Simulation summary

DFT (PBEsol) gives Cu4Zn2Al (I4/mmm) (remark: without LO-TO splitting) a highest optical phonon frequency at Γ of 356 cm⁻¹.

r2SCAN meta-GGA gives HgPdP2O7 (C2/c) (remark: without LO-TO splitting) a highest optical phonon frequency at Γ of 1179 cm⁻¹.

r2SCAN meta-GGA gives Mg3Sr (Fm-3m) (remark: without LO-TO splitting) a highest optical phonon frequency at Γ of 206 cm⁻¹.

r2SCAN meta-GGA gives Cd3Se2S (Cmc2_1) (remark: without LO-TO splitting) a highest optical phonon frequency at Γ of 273 cm⁻¹.

rVV10 gives 1T-TaS2 (P-3m1) (remark: without LO-TO splitting) a highest optical phonon frequency at Γ of 361 cm⁻¹. Experiment gives TaS2 (2H, P63/mmc) a highest zone-centre phonon of 404 cm⁻¹ (single crystal, 300 K, Raman spectroscopy).

HSE06 hybrid DFT predicts that Bi12SnO20 (I23) (remark: without LO-TO splitting) has a highest optical phonon frequency at Γ of 654 cm⁻¹.

HSE06 hybrid DFT gives KICl2 (R-3m) (on the lattice of RbICl2) (remark: without LO-TO splitting) a highest optical phonon frequency at Γ of 267 cm⁻¹.

r2SCAN meta-GGA gives B3As2Sb (I-4m2) (at 2.5 GPa) (remark: without LO-TO splitting) a highest optical phonon frequency at Γ of 710 cm⁻¹.

HSE06 hybrid DFT predicts that tetragonal rutile SnO2 (+1.6% uniaxial strain along [110]) (remark: without LO-TO splitting) has a highest optical phonon frequency at Γ of 762 cm⁻¹. As measured, unstrained SnO2 (P42/mnm) has a highest zone-centre phonon of 781 cm⁻¹ (Raman).

r2SCAN meta-GGA predicts that Cu4FeGe2S7 (C2) (remark: without LO-TO splitting) has a highest optical phonon frequency at Γ of 391 cm⁻¹.

DFT (PBEsol) gives In5AlAs3Bi3 (P3m1) (-3% uniaxial strain along [11-20], other dimensions held) (remark: without LO-TO splitting) a highest optical phonon frequency at Γ of 345 cm⁻¹.

DFT (PBEsol) gives Pb3SnO6 (R-3) (+1% uniaxial strain along [11-20]) (remark: without LO-TO splitting) a highest optical phonon frequency at Γ of 631 cm⁻¹.